In experiments on ZnS (F-43m), the band gap is 3.7 eV (295 K, optical transmission). At the G0W0 with spin-orbit coupling level, zinc-blende ZnS (F-43m) shows a computed band gap E_g of 3.71 eV.
According to r2SCAN+rVV10, Fr3 Pa1 Se8 (I-42m) has a ΔE_f of -1.11 eV per atom.
According to DFT-HSE06, Al1 As3 Ga3 N1 (P3m1) has a ΔE_f of -0.25 eV per atom.
According to DFT-r2SCAN, O8 Ru2 Tl1 (C2/m) has a product of resistivity and electron mean free path along the least favourable axis of 73.9 ×10⁻¹⁶ Ω m² and a current spin polarization of 99 %.
At the DFT-r2SCAN level, Sc4Cu2AgGa (R-3m) shows an ε_2 at 3 eV excluding the intraband (Drude) term of 9.7 and an ε_2 at 5 eV excluding the intraband (Drude) term of 9.9.
At the DFT-r2SCAN level, Fe4 N4 Na1 (P1) shows a D_calc of 4.89 g/cm^3, an energy relative to competing phases of 20 meV per atom and a cohesive energy of the solid of 4.48 eV per atom.
According to r2SCAN+rVV10, Sr2PtZn (P63/mmc) has a volume per atom of 32.5 Å3/atom.
According to HISS, the (110) surface of Nb3Cr (Fm-3m) (11.2 Å film) (remark: doubtful: it includes the strain energy of another functional's geometry) has a specific surface energy of 2.55 J/m^2.